Computed values

alpha-Li2O, +1.5% [001]/[110] shear strain by WC => wavenumber of the lowest-lying optical phonon at the Brillouin zone centre (negative if imaginary) 419.2 cm⁻¹
rhombohedral KNbO3 [R3m] by r²SCAN => volumetric mass density 4.59 g/cm3, cohesive energy 5.94 eV per atom; vs measured: KNbO3 (orthorhombic, Amm2): density 4.617 g/cm³
AuCu3-type Sn3Y [Pm-3m] by GGA-PBEsol => a-axis lattice constant 4.645 Å, volumetric mass density 7.373 g/cm3, average nearest-neighbor distance 3.285 Å; vs measured: a = 4.667 Å (experimental value quoted from Kawashima et al.)
BaSiO3 [R-3] by r²SCAN => magnetic moment per atom 0.00 μB per atom
Sr2Ru3PdAs4 [C222] by r²SCAN => magnetic moment per atom 0.00 μB per atom
GaIrTi2 [Fm-3m] by GGA-PBE => cell volume per atom 15.6 Å^3/atom
Ag5KSe [P4/nmm] by r2SCAN+rVV10 => theoretical bandgap 0.00 eV
NbTaSe [P4/nmm] by r2SCAN+D4 => volumetric mass density 10.27 g/cm3, energy relative to the most stable decomposition products -9 meV per atom, N(EF) 0.59 per eV per atom
dolomite CaMgC2O6 [R-3], gap: HSE06, wavelength: 589, thickness: 500 by r2SCAN with spin-orbit coupling, by independent particles and with the shift to HSE06's gap, at long wavelengths => zero-frequency IPA refractive index n(0) including spin–orbit interaction 1.63, independent-particle birefringence in the long-wavelength limit including SOC 0.170
YKS2 [R-3m], biaxial ε∥ = +1.5%, (0001) plane by GGA-PBE => strain-induced change in total energy 3.624 meV per atom, direction-averaged in-plane stress σip (positive for tension) 1.451 GPa
sphalerite ZnTe, external pressure of 0.5 GPa by GGA-PBEsol => theoretical bandgap 1.28 eV; vs measured: ZnTe (F-43m) at ambient pressure: band gap 2.26 eV (298 K)
PtRhCo6 [P-6m2] by r²SCAN => highest magnetic moment on any atom 2.05 μ_B, saturation magnetisation μ_0M_s 1.54 T, magnitude of the spin polarization at the Fermi level 66 %, energetic preference for ferromagnetism over the lowest-lying alternative ordering 69 meV per magnetic atom